First-principles data

* Mo2P4O15 (P21/c): r2SCAN+U electron effective mass at 7° from the c axis 26 m_e
* LaCo4B (P6/mmm), spins ferromagnetic: DFT-PBEsol formation enthalpy -0.22 eV atom⁻¹
* Ta4GeC2 (Cmcm): DFT (r2SCAN) Ta–C nearest-neighbor distance 2.15 Å, Ta–Ge nearest-neighbor distance 2.56 Å
* CmTiO4 (P2/c): DFT (r2SCAN) formation enthalpy -3.12 eV atom⁻¹
* C10H12O2S4W (P-1): r2SCAN+rVV10 W 5d orbital occupancy per atom 4.8, W 5d-band center vs. VBM (occupied states) -2.91 eV, H 1s orbital occupancy per atom 0.6, H 1s-band center vs. VBM (occupied states) -5.17 eV, C 2p orbital occupancy per atom 2.8, C 2p-band center vs. VBM (occupied states) -5.27 eV
* MnGe2Cl6 (C2/m): hybrid DFT (HSE06) maximum absolute site-projected moment within Mn spheres 4.44 μ_B
* LaZn5 (11-21) (P6/mmm) deposited on ZrO2 (11-1) (P21/c): r2SCAN+rVV10 with HSE06 band edges (remark: this method failed a lab check: a barrier's change between two metals on one substrate) Schottky barrier to the conduction band 1.13 eV, Schottky barrier to the valence band 4.07 eV
* TeO2 (110) (P41212)/SrMg2As2 (0001) (P-3m1) interface: r2SCAN+rVV10 interfacial work of separation 1.35 J/m2, shortest film–substrate distance 1.90 Å, interface dipole barrier -0.110 eV
* Pt3TeS4Se (R3): rVV10 (remark: without LO-TO splitting) maximum zone-center phonon frequency (no LO-TO splitting) 308 cm⁻¹
* manganese cordierite Al4Mn2Si5O18: r2SCAN+U Néel temperature 1.5 K, mean-field transition temperature T_MF 3.7 K, Curie–Weiss temperature -2.8 K, magnon energy bandwidth 0.43 meV, max. magnon speed 0.24 km s⁻¹, smallest spin wave velocity 0.06 km s⁻¹
* Ni6Mg2BC (Fm-3m): DFT (r2SCAN) Ni 3d PDOS at E_F (states/eV/Ni atom) 0.96, B 2p PDOS at E_F (states/eV/B atom) 0.51, C 2p PDOS at E_F (states/eV/C atom) 0.56
* Ba2Pd6GeBi (C2/m): DFT (r2SCAN) average Bader volume per Ba atom 27.3 Å³, average Bader volume per Pd atom 22.4 Å³, average Bader volume per Ge atom 17.1 Å³, average Bader volume per Bi atom 29.4 Å³
* RuMnY2Si2 (P-4m2): DFT (r2SCAN) optical reflectivity R at 450 nm 42 %, optical reflectivity R at 550 nm 46 %, optical reflectivity R at 633 nm 52 %, optical reflectivity R at 650 nm 54 %
* calcium magnesium nitride (P-3m1), P atom occupying a N lattice site (PN), 1 in every 18 substituted: DFT (r2SCAN) a 3.571 Å, lattice parameter c 6.130 Å, average nearest-neighbor distance at the 4-coordinate dopant site 2.426 Å, per-atom volume change ΔV/V_0 3.517 %
* pentatitanium trisilicide (I4/mcm): DFT (r2SCAN) vibrational free energy at 50 K 49 meV/atom, vibrational free energy at 100 K 48 meV/atom, vibrational free energy at 200 K 38 meV/atom, vibrational free energy at 298 K 19 meV/atom, vibrational free energy at 600 K -78 meV/atom, vibrational free energy at 1000 K -266 meV/atom
* CoSr2TeO6 (P21/c): r2SCAN+U stiffness matrix element C44 70.0 GPa, stiffness matrix element C55 76.6 GPa, stiffness matrix element C66 37.4 GPa, stiffness matrix element C15 -5.3 GPa, stiffness matrix element C25 0.9 GPa, stiffness matrix element C35 3.2 GPa
* Fe2YGe2 (I4/mmm): DFT-PBEsol ρ 7.38 g/cm³, energy above the convex hull of competing phases -10 meV/atom, density of states at the Fermi energy 0.57 per eV per atom
* carbon disulfide (P42/mnm), P = 3 GPa: HSE12+SOC computed smallest valence-to-conduction band gap at the same k-point 3.510 eV
* NiAs-type ScTe (P63/mmc), +2% biaxial strain in the (11-20) plane, other dimensions held: MACE-MPA-0 (machine-learned potential) wavenumber of the lowest-lying optical phonon at the Brillouin zone centre (negative if imaginary) 100.1 cm⁻¹
* MnSn2O6 (P42/mnm): r2SCAN+U formation enthalpy -1.89 eV atom⁻¹
* Pt5AgSi (P4/mmm): DFT (r2SCAN) single-crystal elastic constant C33 282.7 GPa, single-crystal elastic constant C44 59.90 GPa, Poisson's ratio ν_H in the Hill approximation 0.367, longitudinal wave velocity of the polycrystalline aggregate 4.229 km s⁻¹, transverse sound velocity v_t of the polycrystalline aggregate 1.936 km s⁻¹, Debye temperature from elastic constants 259.8 K
* SrMg2Bi2 (10-11) (P-3m1) on a BN (0001) (P63/mmc) substrate: r2SCAN+rVV10 with HSE06 band edges valence band offset E_v(film) − E_v(substrate) 3.60 eV, conduction band offset E_c(film) − E_c(substrate) -1.36 eV
* Rb8As2Te (Immm): r2SCAN+rVV10 shifted to the HSE06 gap computed absorption onset relative to the band gap 0.33 eV, E_onset (direct absorption, α = 10/μm) 2.09 eV, α at 589 nm (direct transitions only) 11 per μm, ideal PCE at 0.5 μm absorber thickness (direct transitions only) 21.4 %
* Re3Tc (P63/mmc): DFT (r2SCAN) ħω_p 7.23 eV, √⟨v_F²⟩ 6.16 ×10⁵ m/s, product of resistivity and mean free path 6.17 ×10⁻¹⁶ Ω m², lowest free-carrier plasma energy 6.86 eV, ω_p,max 7.91 eV, ρλ product along the best axis 5.23 ×10⁻¹⁶ Ω m²
* In6Rh4La(001) surface (I-42m), 14.9 Å slab: r2SCAN+SOC (remark: doubtful: it includes the strain energy of another functional's geometry) γ_surf 1.19 J/m2
* SnBa24Ge7O40 (I-4m2): r2SCANh net magnetization 0.00 Bohr magnetons per atom
* Cu2Al2Te3S (C2), (11-1) surface, ending in CuAlTeS over Al, from the bulk band edges: r2SCAN+rVV10 conduction band minimum below the vacuum level 3.63 eV
* lithium hydride (Fm-3m): DFT (r2SCAN) (remark: without LO-TO splitting) maximum zone-center phonon frequency (no LO-TO splitting) 606 cm⁻¹; vs expt.: highest zone-centre phonon 590.4 cm⁻¹ (zone-centre TO phonon)
* boron antimonide (F-43m): DFT (r2SCAN) incompressibility 105 GPa
* Al (001)–orthorhombic perovskite-type YAlO3 (001) interface: r2SCAN+rVV10 separation between the metal and substrate slabs 1.87 Å
* antifluorite Mg2Sn (Fm-3m), on the r2SCAN+rVV10 structure: DFT (r2SCAN) electronic dielectric constant 15.0; vs expt.: electronic permittivity 16.4 (near-infrared refractive index)
* Hf3GeO8 (P-43m), without spin polarization: DFT (r2SCAN) ρ 9.60 g/cm³, cohesion energy 7.13 eV atom⁻¹